{"compound": "Ca2NiPdSn4", "space_group": "Amm2", "method": "r²SCAN", "resistivity times mean free path along worst axis [×10⁻¹⁶ Ω m²]": 20.2}
{"compound": "MnTi2O5", "space_group": "C2/c", "system": "T = 300 K", "method": "r2SCAN+U", "cubic forces at classical thermal displacements percent of harmonic": 15, "four phonon percent of heat carrying phonons scattering": 6, "tunnelling percent of conductivity": 14}
{"compound": "V2MoNi", "space_group": "P4/mmm", "system": "at 6 GPa", "method": "r²SCAN", "lattice constant a [Å]": 4.074, "lattice constant c [Å]": 3.080, "density [g/cm³]": 8.333, "mean distance to the nearest neighbour [Å]": 2.554, "shortest distance from V to its first shell of neighbours [Å]": 2.554, "longest distance from V to its first shell of neighbours [Å]": 3.080}
{"compound": "InAlP2", "space_group": "I-42d", "system": "P on In's site", "method": "DD-RSH-CAM", "transition level above valence band (+2/+1) [eV]": 1.08, "transition level below conduction band (+2/+1) [eV]": 1.40, "transition level above valence band (+1/0) [eV]": 1.40, "transition level below conduction band (+1/0) [eV]": 1.07, "transition level above valence band (0/-1) [eV]": 2.10, "transition level below conduction band (0/-1) [eV]": 0.37}
{"compound": "ZrMo2O8", "space_group": "P-3m1", "method": "DFT-LDA", "volume [Å³/atom]": 15.3, "observed": "ZrMo2O8 (C2/c): volume = 13.00 Å³/atom (diffraction)"}
{"compound": "CdGeN2", "space_group": "I-42d", "system": "Er on Cd's site", "method": "r2SCAN with HSE06 band edges", "remark": "4f levels left out", "transition level above valence band (+1/0) [eV]": 2.01, "transition level below conduction band (+1/0) [eV]": 0.02}
{"compound": "Sc7Cl10", "space_group": "C2/m", "method": "r²SCAN", "elastic constant (C46) [GPa]": -1.9}
{"compound": "Nb5Si2Sb", "space_group": "I4/mcm", "method": "r²SCAN", "unscreened plasma energy of free electrons [eV]": 4.12, "least unscreened plasma energy over polarisations [eV]": 3.98, "lowest plasmon [eV]": 19.75, "sunlight absorbed by an opaque piece [%]": 42, "daylight through a 10 nm film [%]": 26, "width of hyperbolic range [eV]": 0.00}
{"compound": "Mg2Ag3Al", "space_group": "Cmcm", "method": "r²SCAN", "unscreened plasma energy of free electrons [eV]": 7.12, "least unscreened plasma energy over polarisations [eV]": 6.71, "lowest plasmon [eV]": 10.80, "plasmonic quality −ε1/ε2 at 633 nm": 0.19, "sunlight absorbed by an opaque piece [%]": 27, "daylight through a 10 nm film [%]": 17}
{"compound": "(001)-oriented Pb2STe surface", "space_group": "C2/m", "system": "14.3 Å thick film", "method": "r²SCAN", "computed band gap [eV]": 0.76}
{"compound": "KPbGaF6", "space_group": "P312", "method": "r²SCAN", "volume [Å³/atom]": 17.7}
{"compound": "Na3Ce2PrS6", "space_group": "C2/m", "method": "r²SCAN", "effective density of valence states at 300 K [per cm³]": 1.4e+21, "distance to the next valence band of its spin [eV]": 0.00, "distance to the valence top of the other spin [eV]": 2.01}